Simulation summary

When unstrained LiF (Fm-3m) is measured, the volume is 8.17 Å³/atom (diffraction). With GGA-PBEsol, we obtain for lithium fluoride (LiF) (-2% (111) biaxial strain) an atomic volume of 7.8 Å^3/atom.

Experiment gives CuAl2 (I4/mcm) a volume of 14.96 Å³/atom (diffraction). Calculations on CuAl2 (space group Immm, orthorhombic) with DFT-LDA yield an atomic volume of 13.8 Å^3/atom.

With GGA-PBEsol, we obtain for InGaPSb (space group Pm) an atomic volume of 26.8 Å^3/atom.

Calculations on SnEu3N (space group Pm-3m, cubic) with r2SCAN meta-GGA yield an atomic volume of 25.4 Å^3/atom.

With r²SCAN+rVV10, we obtain for Cu4Te4I (space group Immm, orthorhombic) an atomic volume of 24.3 Å^3/atom.

With GGA-PBE, we obtain for Ag4BiTa3O12 (space group R-3) an atomic volume of 12.8 Å^3/atom.

With r2SCAN meta-GGA, we obtain for Cs2AuH (space group P4/mmm) an atomic volume of 33.6 Å^3/atom.

With r2SCAN meta-GGA, we obtain for GeSi3 (space group P-4m2, tetragonal) (-2.4% (001) biaxial strain) an atomic volume of 20.1 Å^3/atom.

With r2SCAN meta-GGA, we obtain for yttrium carbodiimide (Y2(CN2)3) (space group C2/m, monoclinic) an atomic volume of 16.4 Å^3/atom.

Calculations on CuSiPS (space group R3m, rhombohedral) with r2SCAN meta-GGA yield an atomic volume of 17.7 Å^3/atom.

With r²SCAN+rVV10, we obtain for Eu3BrCl5 (space group P3m1, trigonal) an atomic volume of 28.2 Å^3/atom.

With PBEsol+D3, we obtain for Rb2ClF (space group P4/mmm, tetragonal) an atomic volume of 29.4 Å^3/atom.

With PET-OMAD-S+D3(BJ) (machine-learned potential), we obtain for SnAl2BaO6 (space group R32, rhombohedral) (at a pressure of 4.5 GPa) an atomic volume of 10.5 Å^3/atom.

Calculations on Tb3Fe2N5 (space group Immm) with r2SCAN meta-GGA yield an atomic volume of 12.4 Å^3/atom.

Experimentally, CdO (Fm-3m) has a volume of 12.94 Å³/atom (diffraction). With HSE06 hybrid DFT, we obtain for wurtzite cadmium(II) oxide (space group P63mc, hexagonal) an atomic volume of 16.3 Å^3/atom.

Calculations on Mg2SeS (space group P4/mmm, tetragonal) with r²SCAN+rVV10 yield an atomic volume of 18.9 Å^3/atom.